TiFeGe$_{2}$ [#129] / DFT-r2SCAN / formation energy relative to the convex hull 35 meV per atom / cohesive energy per atom 4.63 eV atom⁻¹ / DOS at E$_{F}$ 0.44 per eV per atom / γ$_{bare}$ 4.16 mJ/(mol K²) / mass per unit volume 6.92 g/cm³
CsCeSeF$_{2}$ [#63] / r2SCAN+rVV10 / formation energy relative to the convex hull 68 meV per atom / cohesive energy per atom 5.04 eV atom⁻¹ / DOS at E$_{F}$ 0.19 per eV per atom / γ$_{bare}$ 2.25 mJ/(mol K²) / mass per unit volume 4.92 g/cm³
NiPSe [P213] / DFT-r2SCAN / formation energy relative to the convex hull 60 meV per atom / cohesive energy per atom 3.84 eV atom⁻¹ / DOS at E$_{F}$ 0.54 per eV per atom / γ$_{bare}$ 3.78 mJ/(mol K²) / mass per unit volume 6.06 g/cm³
Sr$_{2}$GaSnN [#11] / r2SCAN+rVV10 / formation energy relative to the convex hull 0.0 meV per atom / cohesive energy per atom 3.85 eV atom⁻¹ / DOS at E$_{F}$ 0.06 per eV per atom / γ$_{bare}$ 0.65 mJ/(mol K²) / mass per unit volume 4.96 g/cm³ / formation energy with SOC -0.819 eV atom⁻¹
LaNiGe$_{3}$ [#107], (100) face, 6.6 Å thick / PBEsol+DMFT / linear specific heat coefficient γ 7.130 mJ/(mol K²)
tetragonal CePd2Ge2 [I4/mmm] / DFT-r2SCAN / formation energy relative to the convex hull 0.0 meV per atom / cohesive energy per atom 4.83 eV atom⁻¹ / DOS at E$_{F}$ 0.57 per eV per atom / γ$_{bare}$ 6.70 mJ/(mol K²) / mass per unit volume 8.69 g/cm³
K$_{2}$Cd(CO$_{3}$)$_{2}$ [#166] / r2SCAN, harmonic, at constant volume / lattice specific heat at 298 K in the harmonic approximation (r2SCAN) 188 J/(mol K)
CuCoF$_{7}$ [#74] / r2SCAN+U / S$_{vib}$(50 K) 17.1 J/(mol K) / S$_{vib}$(100 K) 55.8 J/(mol K) / S$_{vib}$(200 K) 136.8 J/(mol K) / S$_{vib}$(298 K) 203.4 J/(mol K) / S$_{vib}$(600 K) 342.9 J/(mol K) / S$_{vib}$(1000 K) 453.6 J/(mol K)
HfTiSeTe$_{3}$ [#6] / PBEsol+DMFT / linear specific heat coefficient γ 4.482 mJ/(mol K²)
YPd$_{12}$B$_{4}$ [#204] / DFT-r2SCAN / formation energy relative to the convex hull 40 meV per atom / cohesive energy per atom 4.98 eV atom⁻¹ / DOS at E$_{F}$ 0.18 per eV per atom / γ$_{bare}$ 7.1 mJ/(mol K²) / mass per unit volume 9.68 g/cm³
Ti$_{4}$PtAg [#123] / PBEsol+DMFT / linear specific heat coefficient γ 9.726 mJ/(mol K²)
Ag5Zn8 with Au on 2 of 10 Ag sites / DFT-r2SCAN / relative volume of formation -0.836 % / heat of formation (ΔH$_{form}$) -0.0737 eV/atom / E$_{hull}$ (compound itself excluded from the hull) 0.0045 eV/atom
Cd2SnGeP4 [I-4] / DFT-r2SCAN / heat capacity at constant volume (50 K) 56.8 J/(mol K) / heat capacity at constant volume (100 K) 104.8 J/(mol K) / heat capacity at constant volume (200 K) 160.0 J/(mol K) / heat capacity at constant volume (298 K) 179.2 J/(mol K) / heat capacity at constant volume (600 K) 194.4 J/(mol K) / heat capacity at constant volume (1000 K) 197.6 J/(mol K)
a-In$_{0.63}$Sn$_{0.37}$O$_{1.69}$ / r2SCAN+rVV10 (remark: a learned potential made the glass) / phonon entropy at 300 K 2.57 k_B per atom / zero point energy E$_{ZP}$ 63.5 meV per atom
L21 TiCo$_{2}$Ga / PBEsol+DMFT / linear specific heat coefficient γ 20.272 mJ/(mol K²)
La$_{3}$C$_{2}$ [#164] / r2SCAN+rVV10 / formation energy relative to the convex hull 61 meV per atom / cohesive energy per atom 5.81 eV atom⁻¹ / DOS at E$_{F}$ 0.39 per eV per atom / γ$_{bare}$ 4.60 mJ/(mol K²) / mass per unit volume 5.77 g/cm³
La$_{2}$PdCu$_{3}$ [#25] / DFT-r2SCAN / formation energy relative to the convex hull 11 meV per atom / cohesive energy per atom 4.32 eV atom⁻¹ / DOS at E$_{F}$ 0.70 per eV per atom / γ$_{bare}$ 9.90 mJ/(mol K²) / mass per unit volume 7.53 g/cm³
Sr$_{3}$GaSn$_{2}$ [#62] / DFT-r2SCAN / formation energy relative to the convex hull 61 meV per atom / cohesive energy per atom 3.13 eV atom⁻¹ / DOS at E$_{F}$ 0.52 per eV per atom / γ$_{bare}$ 7.26 mJ/(mol K²) / mass per unit volume 4.63 g/cm³ / formation energy with SOC -0.680 eV atom⁻¹
Ir$_{7}$Rh [#225] / PBEsol+DMFT / linear specific heat coefficient γ 21.072 mJ/(mol K²)
TaMo$_{6}$ [#148], (11-20) face, 5.9 Å thick / PBEsol+DMFT / linear specific heat coefficient γ 26.523 mJ/(mol K²)
HfRh [Pm-3m] / DFT-r2SCAN / formation energy relative to the convex hull 71 meV per atom / cohesive energy per atom 6.78 eV atom⁻¹ / DOS at E$_{F}$ 0.86 per eV per atom / γ$_{bare}$ 4.08 mJ/(mol K²) / mass per unit volume 13.56 g/cm³ / formation energy with SOC -0.882 eV atom⁻¹ [observed: formation enthalpy = -191.6 kJ/mol (experimental value quoted from Topor and Kleppa); HfRh (phase not stated): Sommerfeld coefficient = 2.5 mJ/(mol K²) (annealed 2 h at 1300 C, low-temperature specific heat)]
TaS$_{5}$ [#11] / r2SCAN+rVV10 / formation energy relative to the convex hull 101 meV per atom / cohesive energy per atom 4.50 eV atom⁻¹ / DOS at E$_{F}$ 0.27 per eV per atom / γ$_{bare}$ 3.84 mJ/(mol K²) / mass per unit volume 4.41 g/cm³ / formation energy with SOC -0.538 eV atom⁻¹
Y$_{4}$As$_{3}$Se [#139] / DFT-r2SCAN / formation energy relative to the convex hull 1 meV per atom / cohesive energy per atom 5.38 eV atom⁻¹ / DOS at E$_{F}$ 0.21 per eV per atom / γ$_{bare}$ 4.00 mJ/(mol K²) / mass per unit volume 5.60 g/cm³
G-phase Ta$_{6}$Ni$_{16}$Si$_{7}$ / DFT-r2SCAN / isobaric heat capacity at 300 K 664 J/(mol K) / specific heat capacity at 300 K 0.299 J g⁻¹ K⁻¹ / molar electronic heat capacity C$_{e}$ 12 J/(mol K)
Mg$_{3}$NF$_{3}$ [#221] / DFT-r2SCAN / lowest zone-centre optic mode frequency (negative when imaginary) 199.3 1/cm / linear CTE α$_{avg}$ (300 K) 12.15 ×10⁻⁶ K⁻¹ / heat-capacity-weighted average of the mode Grüneisen parameters at 300 K 1.442 / molar heat capacity at constant pressure and 300 K 140.28 J/(mol K) / S_298.15 124.74 J/(mol K)
Ca$_{3}$Ni$_{6}$As$_{5}$ [#59] / DFT-r2SCAN / formation energy relative to the convex hull 13 meV per atom / cohesive energy per atom 4.18 eV atom⁻¹ / DOS at E$_{F}$ 0.65 per eV per atom / γ$_{bare}$ 21.6 mJ/(mol K²) / mass per unit volume 6.21 g/cm³
YNi$_{2}$Ge [#166] / DFT-r2SCAN / formation energy relative to the convex hull 86 meV per atom / cohesive energy per atom 4.90 eV atom⁻¹ / DOS at E$_{F}$ 0.58 per eV per atom / γ$_{bare}$ 5.48 mJ/(mol K²) / mass per unit volume 7.02 g/cm³
BiHfS$_{3}$ [#62] / r2SCAN+rVV10 / formation energy relative to the convex hull 146 meV per atom / cohesive energy per atom 4.78 eV atom⁻¹ / DOS at E$_{F}$ 0.27 per eV per atom / γ$_{bare}$ 3.20 mJ/(mol K²) / mass per unit volume 5.80 g/cm³ / formation energy with SOC -1.064 eV atom⁻¹
Zr$_{3}$Pt [#223] / r2SCAN, harmonic / band-edge frequency ratio f$_{upper}$/f$_{lower}$ of the first phononic bandgap calculated with r2SCAN (1 if no gap exists) 1 / zero-point energy (r2SCAN) 23.1 meV per atom / vib. entropy (298 K, r2SCAN) 161.2 J/(mol K)
Ni6Al [R-3] / PBEsol+DMFT / linear specific heat coefficient γ 51.639 mJ/(mol K²)
AgB$_{4}$O$_{6}$F [#5] / r2SCAN+rVV10 / S$_{vib}$(50 K) 25 J/(mol K) / S$_{vib}$(100 K) 66 J/(mol K) / S$_{vib}$(200 K) 133 J/(mol K) / S$_{vib}$(298 K) 191 J/(mol K) / S$_{vib}$(600 K) 332 J/(mol K) / S$_{vib}$(1000 K) 463 J/(mol K)
SmCuSn [#186] / DFT-r2SCAN (remark: 4f levels left out) / formation energy relative to the convex hull 12 meV per atom / DOS at E$_{F}$ 0.13 per eV per atom / γ$_{bare}$ 0.90 mJ/(mol K²) / mass per unit volume 8.21 g/cm³ / formation energy with SOC -0.674 eV atom⁻¹